DFT results

Calculations on antifluorite dimagnesium silicide (-1.5% uniaxial deformation along [110]) with GGA-PBEsol yield an incompressibility of 59 GPa. As measured, unstrained Mg2Si (Fm-3m) has a bulk modulus of 55 GPa.
Calculations on gallium monoarsenide (pressure: 2 GPa) with PET-OMAD-S (machine-learned potential) yield an incompressibility of 73 GPa. Measurements on GaAs (F-43m) at ambient pressure find a bulk modulus of 74.8 GPa.
Calculations on AlMo(BO3)2 (space group R-3) with r2SCAN+U yield an incompressibility of 210 GPa.
With PBEsol+D3(BJ), we obtain for In2PAs (space group P-4m2) an incompressibility of 64 GPa.
Calculations on gallium(III) antimonide with r²SCAN yield an incompressibility of 52 GPa. In the lab, it shows a bulk modulus of 56 GPa (polycrystal, 298 K).
With GGA-PBEsol, we obtain for zinc-blende ZnS (space group F-43m) (biaxial ε∥ = +1.6%, (001) plane) an incompressibility of 76 GPa. Measurements on unstrained ZnS (zincblende, F-43m) find a bulk modulus of 77 GPa.
With MACE-MPA-0 (machine-learned potential), we obtain for WMoCSi (space group P3m1) an incompressibility of 232 GPa.
Calculations on Ru2RhAg (space group P3m1) with GGA-PBEsol yield an incompressibility of 242 GPa.